Calculated properties

We ran PBE on Zr3Si2B4 in Immm, orthorhombic and found that its magnetization M is 0.00 Bohr magnetons per atom.
In the lab, SrTe (Fm-3m) shows a smallest direct gap of 3.6 eV (optical spectroscopy). We ran WC on NaCl-type SrTe and found that its calculated Eg is 1.58 eV.
We ran r2SCAN on TaNiAs in Pnma, orthorhombic and found that its magnetization M is 0.00 Bohr magnetons per atom.
We ran r2SCAN on CaY2Cu3Si3 in P-6m2, hexagonal and found that its magnetization M is 0.00 Bohr magnetons per atom.
Experimentally, unstrained YZn (β' (ordered beta-brass type), Pm-3m) has a resistivity of 30 μΩ cm (single crystal, 298 K, approximate value). When CsCl-type YZn (uniaxial strain ε = +3% along [001]) is calculated with r2SCAN, the minimum optical phonon frequency ω_min at the Γ point (imaginary modes negative) is 144.3 1/cm, the basal-plane resistivity due to electron-phonon scattering at 300 K is 48.33 μΩ-cm, the 300 K lattice-scattering resistivity along c is 34.79 μΩ-cm, the electron-phonon coupling constant λ is 0.590 and the mean free path le of conduction electrons at 300 K is 3.017 nm.
When Fe7TiO12 in Cm, monoclinic is calculated with r2SCAN+U, the ρ_calc is 4.84 g/cm^3.
We ran r2SCAN on TlGaO2 in R32, rhombohedral and found that its atomic volume is 15.6 A^3/atom.
When Th3Ni3Bi4 in I-43d (no spin) is calculated with PBE, the atomic volume is 23.8 A^3/atom.
In the lab, Ag3VO4 (C2/c) shows a volume of 14.58 Å³/atom (100 K, diffraction). We ran r2SCAN+SOC on beta-Ag3VO4 and found that its atomic volume is 15.2 A^3/atom.
When a Si substitutional on As in AgAlAs2P2 in C2, monoclinic (1/8 substitution) is calculated with r2SCAN, the calculated width of the largest electronic gap close to EF is 1.117 eV and the calculated energy gap between occupied and unoccupied states is 0.000 eV.
When LiSrP in P63/mmc is calculated with PET-OMAD, quasi-harmonic to first order (on a structure that the potential relaxed and DFT didn't), the MLIP-predicted CLTE at T = 300 K, averaged over the three axes is 13.2 ppm/K, the mean Grüneisen constant at 300 K using a machine-learned force field is 0.97, the a-axis CTE at 300 K (MLIP) is 25.4 ppm/K, the linear thermal expansivity parallel to b at T = 300 K (machine-learned force field) is 25.4 ppm/K and the thermal expansion coefficient along the c axis at 300 K from a machine-learned potential is -11.2 ppm/K.
When Se2S in C2, monoclinic is calculated with r2SCAN+rVV10, the ρ_calc is 4.04 g/cm^3, the formation energy with respect to competing phases is 35 meV/atom and the crystal binding energy relative to isolated atoms is 2.79 eV atom⁻¹.
When Mn2FeCo in P4/mmm, tetragonal is calculated with r2SCAN, the ρ_calc is 7.44 g/cm^3 and the crystal binding energy relative to isolated atoms is 3.92 eV atom⁻¹.
We ran r2SCAN on Cs2NaGdP2 in Ibam, orthorhombic and found that its atomic volume is 34.3 A^3/atom.
When Cs4Cu3O4 in I4/mmm, tetragonal is calculated with r2SCAN+rVV10, the calculated Eg is 0.14 eV.
We ran r2SCAN on MgMnSeS in Pna2_1, orthorhombic and found that its CBM effective mass is 2.05 m₀.